Calculated properties

Task: estimate the r²SCAN result for GdPa2O6 in #71.
Answer: site moments (Gd) 6.87 μB and site moments (Pa) -0.39 μB

Q: What does r²SCAN give for La4Ag3Sn in #139?
A: The site moments (La) is 0.10 μB.

Task: estimate the r2SCAN+U result for Ce4MoO10 in #166.
Answer: site moments (Mo) 1.24 μB

Task: estimate the r2SCAN+rVV10 result for Rb4CeAc3S8 in #166.
Answer: site moments (Ce) 1.00 μB

Q: What does r²SCAN give for Eu2BiNbO6 in #12?
A: The site moments (Eu) is 6.65 μB and the site moments (Nb) is 0.09 μB.

Q: What does r²SCAN give for CrPt6Sn in #123?
A: The site moments (Cr) is 3.17 μB.

Task: estimate the r2SCAN+U+rVV10 result for NaVCl4 in C2/c.
Answer: site moments (V) 1.74 μB

Q: What does r²SCAN give for Fr2NaCmF6 in Fm-3m?
A: The site moments (Cm) is 6.36 μB.

When CoPd (alloy, Fm-3m) is measured, the ordered moment is 2 μB (for Co, neutron diffuse scattering) and the ordered moment is 0.35 μB (for Pd, neutron diffuse scattering).
Q: What does r²SCAN give for CoPd in #51?
A: The site moments (Co) is 2.22 μB and the site moments (Pd) is 0.35 μB.

Task: estimate the r2SCAN+U result for Ba2GdUO6 in #12.
Answer: site moments (Gd) 6.84 μB and site moments (U) 0.90 μB

When UCoGa (P-62m) is measured, the ordered moment is 0.74 μB (hexagonal ZrNiAl-type, single crystal, for U, 2 K, SQUID magnetometry).
Task: estimate the r²SCAN result for UCoGa in #189.
Answer: site moments (U) 1.81 μB

Task: estimate the r²SCAN result for Fe4CoRhSi2 in #115.
Answer: site moments (Co) 1.31 μB, site moments (Rh) 0.28 μB and site moments (Si) -0.06 μB

Q: What does r²SCAN give for La5Sc4Ga4 in #87?
A: The site moments (Sc) is 0.42 μB and the site moments (Ga) is -0.05 μB.

Task: estimate the r2SCAN+U result for Ba2CaFeO6 in Fm-3m.
Answer: site moments (Fe) 2.57 μB and site moments (O) 0.17 μB

Q: What does r2SCAN+rVV10 give for NpBrClF in #160?
A: The site moments (Np) is 3.49 μB.

Task: estimate the r²SCAN result for Mo3Co2N in P4132.
Answer: site moments (Co) 1.65 μB

Q: What does r2SCAN+U give for EuNiB3O7 in #67?
A: The site moments (Eu) is 6.21 μB and the site moments (Ni) is 1.58 μB.

Q: What does r2SCAN+U give for NiPdF6 in #148?
A: The site moments (Ni) is 1.73 μB and the site moments (Pd) is 0.04 μB.

Task: estimate the r²SCAN result for Ca2Cu(PO4)2 in #2.
Answer: site moments (Cu) 0.70 μB

Q: What does r²SCAN give for NiPt2 in #141?
A: The site moments (Ni) is 1.00 μB.

Q: What does r2SCAN+U give for CeSc(BO3)2 in R-3?
A: The site moments (Ce) is 0.96 μB.

Task: estimate the r2SCAN+U result for Ra6NpO8 in Fm-3m.
Answer: site moments (Np) 2.65 μB

Task: estimate the r²SCAN result for ScNbSi in #129.
Answer: site moments (Sc) 0.25 μB and site moments (Nb) 0.07 μB

Q: What does r²SCAN give for TaWCr4 in #216?
A: The site moments (Ta) is 0.04 μB, the site moments (W) is 0.04 μB and the site moments (Cr) is 0.11 μB.

Task: estimate the r²SCAN result for SrVOSe2 in C2/m.
Answer: site moments (O) -0.06 μB

Q: What does r²SCAN give for CuRhO3 in #65?
A: The site moments (Rh) is 0.20 μB.

Q: What does r2SCAN+rVV10 give for Cs2U2Te5 in #64?
A: The site moments (U) is 2.29 μB.

Task: estimate the r2SCAN+U result for Tl2AgPuCl6 in #14.
Answer: site moments (Pu) 4.72 μB

Task: estimate the r2SCAN+U result for Sr3FeSn2O9 in #164.
Answer: site moments (Fe) 3.58 μB

Task: estimate the r²SCAN result for CoNi2 in #12.
Answer: site moments (Co) 2.01 μB

Q: What does r2SCAN+U give for Mn2Am2O7 in #227?
A: The site moments (Mn) is 3.19 μB and the site moments (Am) is 5.05 μB.

Task: estimate the r2SCAN+U result for KCeCu2F8 in #97.
Answer: site moments (Ce) -0.81 μB, site moments (Cu) 0.72 μB and site moments (F) 0.05 μB